DFT results

TiAl(101) on Al2O3(0001) (corundum structure) by r2SCAN+rVV10 → interfacial distance 2.12 Å
Cr3Ru (P4/mmm) by DFT-PBEsol → lowest optical phonon frequency at Γ (imaginary shown as negative) 159.8 cm⁻¹
Sc6C3P (P21/m) by DFT-r2SCAN → largest sphere-integrated spin magnetic moment 0.08 μB
Zn2Ga (Pnma) by DFT-r2SCAN → ħω_p (intraband, unscreened) 8.77 eV, minimum principal-axis bare plasma energy ħω_p,min 6.21 eV, first (lowest) plasmon energy 12.80 eV, opaque-surface solar absorptance α_sol 23 %, visible light transmission (VLT) through a 10 nm film 8 %, hyperbolic spectral bandwidth Δ(ħω) 0.11 eV
Ni5Co (Amm2) by r2SCAN + SOC → orbital moment of Co for c-axis magnetisation 0.075 μB
GaInO3 II, strained +1.12% in shear between [11-20] and [0001] by HLE17 → calculated minimum direct band gap 2.572 eV [measured: unstrained GaInO3 (β-Ga2O3 type, C2/m): band gap 3.3 eV (approximate)]
Ir4Ca2GeAs3 (P-4m2) by DFT-r2SCAN → bulk modulus 152 GPa
Zr5Te6 (P-3m1) by r2SCAN+D3(BJ)-ATM → formation energy per atom -1.07 eV/atom
TaTi2C (Cmmm), on the lattice of HfTi2C by DFT-r2SCAN → reflectance R at λ = 589 nm 51.69 %, 589 nm refractive index 3.108, extinction coefficient κ (λ = 589 nm) 2.976, 193 nm refractive index 1.575, extinction coefficient κ (λ = 193 nm) 2.110
BiSnAu (F-43m) by DFT-r2SCAN (remark: without LO-TO splitting) → maximum zone-center phonon frequency (no LO-TO splitting) 88 cm⁻¹
MgHf2N (Cmcm), at the lattice parameters of Hf2ZnN by DFT-PBEsol → lowest optical phonon frequency at Γ (imaginary shown as negative) 90.76 cm⁻¹
Ga2ZnNi4La (R-3m) by DFT-r2SCAN → EFG V_zz (La) -16.5 ×10²¹ V/m², EFG asymmetry parameter η at the La site 0.00, La NQCC (absolute value) 82.2 MHz, highest-frequency La NQR line 17.6 MHz, EFG V_zz (Zn) 0.26 ×10²¹ V/m², EFG asymmetry parameter η at the Zn site 0.00
SrSiTeO6 (P-31c) by DFT-r2SCAN → mean atoms-in-molecules (AIM) charge on Sr 1.72 e, mean atoms-in-molecules (AIM) charge on Si 3.31 e, mean atoms-in-molecules (AIM) charge on Te 3.43 e, mean atoms-in-molecules (AIM) charge on O -1.41 e
MoW3S8 (P-6m2) by GFN1-xTB (tight binding) (remark: doubtful: it relaxed to a cell whose proportions differ from the given one's by over 8%) → calculated minimum direct band gap 1.082 eV [measured: Mo0.25W0.75S2 (alloy, P63/mmc): optical gap 1.9 eV (1 layer, reflectance contrast at room temperature)]
SrTi gate electrode on hafnium oxide by r2SCAN with HSE06 band edges (remark: a learned potential made the glass; doubtful) → Schottky barrier to the valence band 4.611 eV
CoKF3 (P4/mmm), +0.75% axial strain in the [001] direction by DFT-HSE06 → maximum atom-resolved spin moment 2.776 μB [measured: unstrained CoKF3 (P4/mmm): ordered moment 3.33 μB (powder, for Co, neutron diffraction)]